1. (010) monoclinic LaBa2SbO6 surface [No. 12], 9.1 Å thin film: PBEsol surface ionization energy 5.08 eV
2. rhombohedral LiPaO3 (lithium protactinium oxide) [No. 166], (0001) slab: r2SCAN+rVV10 surface ionization energy 5.64 eV
3. 3R-WS2 [R3m], sheet, 1 layer: PBE surface ionization energy 5.68 eV [observed: WS2 (R3m): surface ionisation energy = 5.74 eV (film, 1 layer)]
4. tetragonal TlGaSe2 (thallium gallium selenide) [No. 140], (100) slab, 3.9 Å thin film: PBEsol surface ionization energy 5.32 eV
5. (010) monoclinic Zn2Hg3SeTe4 surface [No. 8], 6.7 Å thin film: LDA surface ionization energy 5.33 eV
6. (001) B1 PbTe surface, 19.7 Å thin film: LDA surface ionization energy 4.98 eV [observed: PbTe (Fm-3m): surface ionisation energy = 5 eV (sum of gap and electron affinity)]
7. wurtzite GaP [P63mc], (11-20) surface, 3.8 Å film: PBE+D3(BJ) surface ionization energy 5.78 eV [observed: GaP (F-43m): surface ionisation energy = 6.01 eV]
8. (100) orthorhombic GeSiO4 surface [No. 31], 8.4 Å thin film: PBE+D3(BJ) surface ionization energy 6.86 eV